First-principles data

With r2SCAN, without spin-orbit coupling, at 300 K, we obtain for ScGaO3 [C2/m] a density-of-states mass of the electrons of 0.48 mₑ and a density-of-states mass of the holes of 5.66 mₑ.
With a calculation of effective masses (r2SCAN on HSE06's structure, without spin-orbit coupling), we obtain for wurtzite indium monophosphide [P63mc] a density-of-states mass of the electrons of 0.09 mₑ, a density-of-states mass of the holes of 1.13 mₑ, a mean hole mass of 0.73 mₑ, an electrons' least distance to the next band, among the states near their edge of 0.34 eV, an electron mass in the lightest direction of 0.08 mₑ and an electron mass in the heaviest direction of 0.10 mₑ. In the lab, InP (P63mc) shows a hole mass of 0.25 m_e (nanostructure, in the basal plane, magneto-photoluminescence up to 29 T) and an electron mass of 0.078 m_e (nanostructure, along c, magneto-photoluminescence up to 29 T).